Computed values

| formula | space group | system | functional | remark | result | lab value |
|---|---|---|---|---|---|---|
| rhombohedral BeRbK3P2 | R3m, no. 160 | - | r²SCAN | - | lowest zone-center optical phonon frequency (negative if imaginary) 53.42 1/cm; mean clamped-ion dielectric constant 4.007; polarization-averaged long-wavelength refractive index 2.002 | - |
| As2O3 | R3m | - | rev-vdW-DF2 | doubtful: it relaxed to a cell whose proportions differ from the given one's by over 8% | lowest zone-center optical phonon frequency (negative if imaginary) 30.93 1/cm | - |
| NiAs-type MgSe | - | - | r2SCAN+rVV10 | - | bulk elastic modulus 68 GPa | MgSe (Fm-3m): bulk modulus 62.8 GPa (powder, energy-dispersive X-ray diffraction under pressure) |
| triclinic AgK2S8O26 | P-1, no. 2 | - | r²SCAN | - | mean Bader atomic volume of potassium 20.2 Å3; mean Bader atomic volume of silver 18.6 Å3; mean Bader atomic volume of sulfur 4.1 Å3; mean Bader atomic volume of oxygen 16.8 Å3 | - |
| monoclinic CrCuBaTe3 | P21/m, no. 11 | - | r2SCAN+rVV10 | - | average Ba vibrational frequency ωav 82 1/cm; average Cu vibrational frequency ωav 113 1/cm; average Cr vibrational frequency ωav 192 1/cm; average Te vibrational frequency ωav 105 1/cm | - |
| tetragonal RhCr4V5 | P4/mmm, no. 123 | - | r²SCAN | - | plasma energy 3.97 eV; rms band velocity at the Fermi level 3.36 ×10⁵ m/s; resistivity–mean free path product (ρλ) 12.4 ×10⁻¹⁶ Ω m²; ħω_p,min 3.04 eV; maximum plasma energy ħω_p 4.36 eV; resistivity × MFP along the best axis 10.4 ×10⁻¹⁶ Ω m² | - |
| TaTiSi2C4 | P3m1 | - | r²SCAN | - | ρ_calc 5.748 g/cm^3; nearest-neighbor distance averaged over all atoms 1.940 Å; cell parameter a 3.215 Å; c-axis length 10.75 Å; mean bond length between the Ti site and its 4 nearest neighbours 2.025 Å | - |
| monoclinic Sr3B2S6 | C2/c, no. 15 | - | r2SCAN+rVV10 | - | shear modulus 24 GPa; modulus of elasticity 60 GPa | - |
| monoclinic MoTe2 | P21/m, no. 11 | at 0.5 gigapascals | rev-vdW-DF2 | - | density of states N(E) averaged over approximately EF ± 0.4 eV 0.388 states/eV per atom | - |
| monoclinic InLaSr2Te4 | P2/m, no. 10 | - | r2SCAN+rVV10 | - | B/G ratio 1.79; longitudinal acoustic velocity 3.45 km s⁻¹; transverse sound velocity 1.95 km s⁻¹; average elastic wave velocity vm 2.17 km s⁻¹; Debye temperature θD 195 K; minimal lattice thermal conductivity (k_min) 0.37 W/(m K) | - |
| orthorhombic In3PS3 | Pmn21, no. 31 | - | r2SCAN+rVV10 shifted to the HSE06 gap | - | a-axis refractive index at 589 nm 2.72; nb(589 nm) 2.73; nc(589 nm) 2.74 | - |
| monoclinic Gd2CuSe4O12 | P21/c, no. 14 | - | r2SCAN+U | - | mean Bader atomic volume of gadolinium 14.1 Å3; mean Bader atomic volume of copper 13.6 Å3; mean Bader atomic volume of selenium 17.3 Å3; mean Bader atomic volume of oxygen 13.8 Å3 | - |
| CsCaScF6 | P-6 | - | LDA | - | VRH shear modulus G 34.57 GPa; VRH Young's modulus 92.71 GPa; elastic stiffness coefficient c11 119.3 GPa; elastic stiffness coefficient c12 74.76 GPa; elastic stiffness coefficient c13 79.44 GPa | - |
| InAl3P2Sb2 | R3m | +1.5% biaxial strain in the (0001) plane | r2SCAN0 | - | theoretical bandgap energy 2.01 eV | - |
| TiFe2Co3 | Cmmm | - | r²SCAN | - | average Bader charge of Ti 1.35 e; average Bader charge of Fe 0.22 e; average Bader charge of Co -0.60 e | - |
| orthorhombic TiHf3C4 | Cmmm, no. 65 | - | r²SCAN | - | bulk elastic modulus 246 GPa | - |
| Cu2ZnBr4 | P-42m | at 4.5 GPa | PET-OMAD-S (machine-learned potential) | - | average volume per atom 21.6 Å³/atom | - |
| monoclinic Pd3RuGe4 | Pm, no. 6 | - | r²SCAN | - | E_form -0.40 eV/atom | - |
| NbF5 | Pmc21 | - | HSE06 | - | theoretical smallest valence-to-conduction band separation at the same k-point 7.19 eV; theoretical electronic band gap Eg with SOC included 7.13 eV | - |
| orthorhombic Bi2SiO5 | Cmc21, no. 36 | - | r²SCAN | signs depend on the cell's orientation | r23 8.55 pm/V; r33 7.63 pm/V; r42 6.89 pm/V; r13 2.03 pm/V; r51 0.27 pm/V | - |
| CrTi3(PO4)6 | R3 | - | r²SCAN | - | bulk elastic modulus 55 GPa | - |
| rhombohedral TiBaO3 | R3m, no. 160 | Al_{Ti}, at the chemical potential limit most favorable to the defect | r2SCAN with HSE06 band edges | - | defect formation energy ΔHD,q (q = -1, EF = EV) 2.31 eV | - |
| orthorhombic PdLa | Cmcm, no. 63 | - | r²SCAN | - | mean coefficient of linear thermal expansion from 300 to 1000 K 13.3 ppm/K; electronic contribution to the CTE 0.1 ppm/K; average Gruneisen parameter at 300 K 1.65; isochoric temperature derivative of pressure at 300 K 2.7 MPa/K | - |
| orthorhombic NiBaGe | Pnma, no. 62 | - | r²SCAN | - | unscreened Drude plasma energy 1.87 eV; minimum Drude plasma frequency over polarization directions 1.34 eV; energy of the lowest plasmon mode 10.64 eV; total solar absorptance of an opaque surface 52 %; T_lum (film thickness 10 nm) 44 %; energy width ΔE of the hyperbolic window 0.00 eV | - |
| hexagonal AuAgSr2P2 | P-6m2, no. 187 | - | r²SCAN | - | lightness in the CIE L*a*b* color space 72; a* (CIELAB colour) -7; colour coordinate b* -3; CIELAB chroma C* 8 | - |
| monoclinic Ti3Sr2O8 | C2/m, no. 12 | - | r²SCAN | - | mh* (∥ b) 1.5 m0; effective mass of holes at 6° to the c-axis 2.7 m0; effective hole mass along a direction tilted 6° from the normal to the b–c plane 17 m0 | - |
| CaPdAu4 | F-43m | - | r²SCAN | - | Ca-site Vzz 0.00 ×10²¹ V/m²; Pd-site Vzz 0.00 ×10²¹ V/m² | - |
| rhombohedral ZnCuCo2Sc4 | R-3m, no. 166 | - | r²SCAN | - | plasma energy 4.49 eV; rms band velocity at the Fermi level 4.62 ×10⁵ m/s; resistivity–mean free path product (ρλ) 12.2 ×10⁻¹⁶ Ω m²; ħω_p,min 4.33 eV; maximum plasma energy ħω_p 4.57 eV; resistivity × MFP along the best axis 11.6 ×10⁻¹⁶ Ω m² | - |
| CaSnxZr1−xO3 (x = 0.5) | Pnma, no. 62 | random solid solution | r²SCAN | - | average Sn–O bond length 2.07 Å; average Zr–O bond length 2.09 Å | - |
| monoclinic Pu2LiK3S6 | C2/m, no. 12 | - | r2SCAN+rVV10 | - | E_form -1.72 eV/atom | - |
| monoclinic MoTaSe4 | Pm, no. 6 | nanosheet, number of layers: 2 | rVV10 | - | theoretical bandgap energy 0.00 eV | - |
| rhombohedral V2KCsCl8 | R-3, no. 148 | - | r2SCAN+U+rVV10 | - | V local moment 1.66 μ_B | - |